{"compound": "Ni₃O₁₂SrTi₄", "space_group": "Im3̄, No. 204", "method": "HSE06", "calculated energy gap [eV]": 3.1}
{"compound": "As₂MgO₆", "space_group": "P3̄1m, No. 162", "method": "DD-r2SCANH with spin-orbit coupling", "calculated energy gap [eV]": 6.9}
{"compound": "Bi4SnSe7", "space_group": "P-3m1", "method": "r2SCAN+rVV10", "rms atomic displacement of bismuth per Cartesian direction at 0 K [Å]": 0.037, "rms atomic displacement of tin per Cartesian direction at 0 K [Å]": 0.045, "rms atomic displacement of selenium per Cartesian direction at 0 K [Å]": 0.045}
{"compound": "BTa", "space_group": "Cmcm, No. 63", "method": "r2SCAN", "bulk modulus B [GPa]": 301, "experiment": "bulk modulus 302 GPa (compression measurement)"}
{"compound": "ε-Fe₂O₃", "method": "r2SCAN+U and HSE06", "highest LO frequency of the IR-active modes [cm^-1]": 745}
{"compound": "pyrite-type CdS2", "space_group": "Pa-3", "method": "the study of doping limits (r2SCAN+rVV10, against HSE06's band edges)", "E_CBM − E_pin for n-type doping [eV]": 1.19, "p-type dopability limit above the valence band edge [eV]": -0.82, "min(n-type doping limit below CBM, p-type doping limit above VBM) [eV]": -0.82}
{"compound": "Fe₂Ga₃La₃", "space_group": "C2/m, No. 12", "method": "r2SCAN", "La 5d projected DOS at the Fermi level (states/eV per La atom)": 0.60, "La 4f projected DOS at the Fermi level (states/eV per La atom)": 0.083, "Fe 3d projected DOS at the Fermi level (states/eV per Fe atom)": 0.52, "Ga 4s projected DOS at the Fermi level (states/eV per Ga atom)": 0.038, "Ga 4p projected DOS at the Fermi level (states/eV per Ga atom)": 0.38}
{"compound": "Al₂Ga₃Sc", "space_group": "Cmmm, No. 65", "method": "r2SCAN", "first-neighbor distance r(Ga–Al) [Å]": 2.75, "first-neighbor distance r(Sc–Ga) [Å]": 2.87}
{"compound": "Rh3Pt4Cu2", "space_group": "C2/m", "method": "r2SCAN", "Rh 4d projected DOS at the Fermi level (states/eV per Rh atom)": 1.81, "Pt 5d projected DOS at the Fermi level (states/eV per Pt atom)": 0.89, "Cu 3d projected DOS at the Fermi level (states/eV per Cu atom)": 0.39}
{"compound": "KO₃Pd₂", "space_group": "R3̄m, No. 166", "system": "600 K", "method": "r2SCAN", "median v_g (heat carriers, lowest-κ direction) [km/s]": 1.9, "median lifetime of heat-carrying phonons along the direction of lowest thermal conductivity [ps]": 7.6}
{"compound": "Ti2RhCu", "space_group": "P4/mmm", "method": "r2SCAN", "optical dielectric constant (real part, 633 nm)": -2.6, "ε_2 at 633 nm": 15}
{"compound": "Co₄Fe₃Ti", "space_group": "Pmmm, No. 47", "method": "r2SCAN", "Ti 3d projected DOS at the Fermi level (states/eV per Ti atom)": 0.69, "Fe 3d projected DOS at the Fermi level (states/eV per Fe atom)": 0.33, "Co 3d projected DOS at the Fermi level (states/eV per Co atom)": 0.14}
{"compound": "CoF₅K₂", "space_group": "Pmmm, No. 47", "method": "r2SCAN+U", "net magnetization [μ_B/atom]": 0.0}
{"compound": "TaNb3S6", "space_group": "P6322", "method": "r2SCAN", "effective mass of holes in the a–b plane [m0]": 1.2, "hole effective mass along [001] [m0]": 0.77}
{"compound": "AgCuGa₂Se₄", "space_group": "I4̄, No. 82", "system": "F atom occupying a Se lattice site (FSe)", "method": "r2SCAN with HSE06 band edges", "charge-state transition level (+1/-1) referenced to the VBM [eV]": 1.06, "charge-state transition level (+1/-1) under the CBM [eV]": 0.25}
{"compound": "Bi₄O₁₄Ta₃", "space_group": "C2/c, No. 15", "method": "r2SCAN", "total spin moment M_spin with spin–orbit coupling (SOC) [μB per formula unit]": 0.97}
{"compound": "AlBa₂BiO₆", "space_group": "Fm3̄m, No. 225", "method": "PBEsol", "softest optical mode frequency at q = 0 (negative if unstable) [cm^-1]": 84.04}
{"compound": "(103) As₂Co₂Nd surface", "space_group": "I4/mmm, No. 139", "method": "RPBE", "ΔE_O (RPBE) [eV]": 0.04}
{"compound": "FeRuTi₂", "space_group": "Fm3̄m, No. 225", "method": "r2SCAN", "imaginary dielectric function ε_2 (interband only) at 0.5 eV": 18, "imaginary dielectric function ε_2 (interband only) at 0.75 eV": 13, "imaginary dielectric function ε_2 (interband only) at 1 eV": 16, "imaginary dielectric function ε_2 (interband only) at 1.25 eV": 18, "imaginary dielectric function ε_2 (interband only) at 1.5 eV": 23, "imaginary dielectric function ε_2 (interband only) at 2 eV": 40}
{"compound": "SnGeSe2", "space_group": "Pmc21", "system": "at 300 K", "method": "r2SCAN+rVV10", "median v_g (heat carriers, highest-κ direction) [km/s]": 1.2, "median phonon scattering time for heat-carrying modes in the direction of best heat conduction [ps]": 8.1}
{"compound": "In₂SSn", "space_group": "I4̄2d, No. 122", "method": "r2SCAN", "softest optical mode frequency at q = 0 (negative if unstable) [cm^-1]": 42.47, "orientation-averaged phonon thermal conductivity at room temperature [W/(m K)]": 4.258, "κ_lat ⊥ c at room temperature [W/(m K)]": 4.362, "κ_L along the c axis at room temperature [W/(m K)]": 4.048, "Tr(κ_L)/3 at room temperature with zero isotopic mass variance [W/(m K)]": 4.292}
{"compound": "LuO₆Sc₃", "space_group": "R3, No. 146", "method": "MACE-MPA-0 (machine-learned potential)", "elastic tensor component C44 [GPa]": 84.83, "polycrystalline Poisson's ratio ν (Hill average)": 0.285, "polycrystalline longitudinal elastic wave velocity v_l [km/s]": 7.073, "polycrystalline transverse sound velocity [km/s]": 3.880, "Θ_D (elastic) [K]": 557.2}
{"compound": "(211) AgZn₃ surface", "space_group": "Pm3̄m, No. 221", "method": "r2SCAN", "electron work function [eV]": 4.4}
{"compound": "rhombohedral GeTe", "system": "[0001], [11̄00] shear strain component = +1.5%", "method": "optB88-vdW", "remark": "doubtful: the differences between the cells may be largely numerical noise or rounding; without LO-TO splitting", "ω_max(Γ) [cm^-1]": 148, "experiment": "unstrained GeTe (rhombohedral, R3m): highest zone-centre phonon 140 cm⁻¹ (A1 mode, Raman)"}